Simulation summary

Compound	Space group	Functional	Average volume per atom [Å^3/atom]	observed
Sc2Zr2MoTc7	P3m1	r2SCAN	17.1	-
MgHgS₂	P4̄m2	PBE+D3	24.3	-
MgZnO₂	P3m1	r2SCAN	11.8	-
VSbO₄	Pnna	r2SCAN	12.5	-
LiFe₂P₂	I4/mmm	PBE	12.8	-
Ac₄NiMn₃O₁₂	R3̄	r²SCAN+U	12.4	-
In₃Br₂I	P6̄m2	PBEsol	35.6	-
Rb₃TmS₃	C2/m	r2SCAN	36.1	-
MgZrO3	R-3	r2SCAN	11.6	-
Lu2H2TeSe	Pmc21	rev-vdW-DF2	16.8	-
CrTaO4	Cmmm	PBE	11.1	-
K₂ThO₃	Immm	PBE	18.4	-
BaY2PdO5	P4/mbm	r2SCAN	13.9	volume = 13.78 Å³/atom (diffraction)
Mo₃Rh	P6̄m2	PBEsol	14.9	-
Al₂PAs	P4̄m2	RPBE	22.6	-
Ta₂RhAl₅	P4/mmm	r2SCAN	15.6	-